[MACE-MPA-0 (machine-learned potential)] TiAgNiAl [P4mm]: min. optical phonon freq. at Γ (imag. as negative) = 93.87 cm^-1
[PET-OMat-S+D3(BJ) (machine-learned potential)] W2MoS6 [Cm], 2D sheet, 1 layer: cleavage energy Ecl = 0.50 J m-2
[WC] pyrite-type PtAs2: computed minimum direct energy gap = 0.929 eV
[MACE-MPA-0 (machine-learned potential)] MgZnSe2 [P3m1], (11-20) slab, 10.4 Å film: surface energy σ = 0.36 J m-2
[r²SCAN+U] CsMnO2(OH) [Cmcm]: computed band-gap energy = 1.80 eV
[DFT (PBEsol)] K2Sb2Al2O7 [P-3m1]: cell volume per atom = 17.2 Å³/atom; vs measured: volume 17.00 Å³/atom (293 K, diffraction)
[HSE06@PBE] rock-salt SrS [Fm-3m], +4.5% biaxial strain in the (111) plane: computed band-gap energy = 3.36 eV; vs measured: unstrained SrS (Fm-3m): band gap 4.1 eV (298 K)
[DFT (r2SCAN)] Mg2CdZnS4 [C2/m]: a-axis lattice constant = 12.25 Å, cell length b = 3.703 Å, unit-cell parameter c = 6.435 Å, density = 4.098 g/cm3, mean nearest-neighbour (NN) spacing = 2.590 Å, lattice angle β of the conventional cell = 100.2 deg
[DFT (r2SCAN)] NaHg4As3 [R-3m]: bulk modulus B0 = 41 GPa
[DFT (r2SCAN)] Cs2LiAlF6 [Fm-3m]: electronic dielectric constant = 2.26, lowest optical phonon frequency at Γ = -98 cm^-1, highest phonon frequency at Γ with the non-analytical term correction = 584 cm^-1
[DFT (r2SCAN)] PbW3O9 [Cmcm]: formation energy per atom = -2.16 eV atom⁻¹
[r²SCAN+rVV10] Zn2Sn2SbP3 [Pmm2]: computed band-gap energy = 0.11 eV